DFT results

Mg2In3TiS8 (R-3m) was studied in r²SCAN and HSE06, where its high-frequency dielectric constant equals 5.72, its ionic dielectric constant ε_ion equals 6.13, its index of refraction equals 2.39, its double refraction equals 0.081, its R (below Eg) equals 0.168 and its optical polarizability equals 44.8 Å³ per formula unit.
Within mBEEF, RuFe2ZnC (P4/mmm) (+3.6% axial strain in the [001] direction) is found to have a D(E) averaged from about 0.2 eV below to about 0.2 eV above EF of 0.592 states/eV per atom, a degree of spin polarisation around EF of -61.58 %, a largest local magnetic moment (spin contribution) of 2.320 μB, an E(ε) − E(0) of 16.53 meV atom⁻¹ and a uniaxial stress σ (positive in tension) of 14.35 GPa.
Within HSE, Si substituting for As (Si_{As}) in CdSb-type ZnAs is found to have a transition level ε(-/0) measured from the VBM of 0.00 eV and a transition level ε(-/0) measured down from the CBM of 0.90 eV.
Within HSE, LaMnO3 (Pnma) (remark: The relaxation evened out unequal bonds, which can close an insulator's gap, so this zero is probably false) is found to have a theoretical band-gap energy of 0.0 eV. As measured, it has a band gap of 1.3 eV (orthorhombic perovskite).